tetragonal Ga6PAs5 [P-4m2, #115] by r2SCAN -> formation energy per atom -0.47 eV/atom
MgLaCuAu [R3m], on the lattice of MgLaPtAu by HSE06 -> theoretical Eg 0.00 eV
Ni2NbBO6 [Pnma] by r²SCAN+U -> rms atomic displacement of nickel per Cartesian direction at 0 K 0.038 Å, rms atomic displacement of niobium per Cartesian direction at 0 K 0.031 Å, rms atomic displacement of boron per Cartesian direction at 0 K 0.050 Å, rms atomic displacement of oxygen per Cartesian direction at 0 K 0.052 Å
Ta4Zn3 [P6/mmm] by r2SCAN -> single-crystal elastic constant C11 378 GPa, single-crystal elastic constant C12 92.2 GPa, single-crystal elastic constant C13 95.5 GPa, single-crystal elastic constant C33 365 GPa, single-crystal elastic constant C44 95.6 GPa
LiGaOS [Pmc21] by r2SCAN -> minimum gallium–oxygen bond distance d_min 1.86 Å, minimum lithium–oxygen bond distance d_min 2.07 Å, minimum gallium–sulfur bond distance d_min 2.25 Å
Nb4CrSi3 [I4/mcm] by HSE06 -> density of states within about 0.4 eV of the Fermi energy 0.439 states/eV per atom
orthorhombic HfCuPtPd [Pmmm, #47] by PBEsol (remark: without LO-TO splitting) -> ω_max(Γ) 193 cm^-1
hexagonal Zr12C6As2PSe3 [P-62m, #189] by LDA (remark: doubtful: it includes the strain energy of another functional's geometry) -> formation energy per atom -1.22 eV/atom
monoclinic In3GaP2Sb2 [C2, #5], +3% biaxial strain in the (100) plane, other dimensions held by PBEsol (remark: without LO-TO splitting) -> ω_max(Γ) 302 cm^-1
tetragonal Ba2SnPbO6 [P4/mmm, #123], 2 + 2 superlattice by SevenNet-l3i5 (machine-learned potential) -> formation energy per atom -1.93 eV/atom
monoclinic SnGeS3 [P2_1/c, #14] by PBEsol -> length of lattice vector a 7.222 Å, b lattice parameter 10.040 Å, c-axis lattice parameter 6.826 Å, lattice angle β 105.14 deg; vs expt.: b = 10.22, c = 6.873 Å (on the paper's own axes)
zircon-type scandium arsenate [I4_1/amd, #141] by r2SCAN -> bulk/shear modulus ratio 2.11, compressional wave velocity 7.75 km s⁻¹, shear-wave speed cs 4.17 km s⁻¹, mean sound speed 4.66 km s⁻¹, Debye temperature TD 614 K, lower limit of lattice thermal conductivity 1.8 W/(m·K)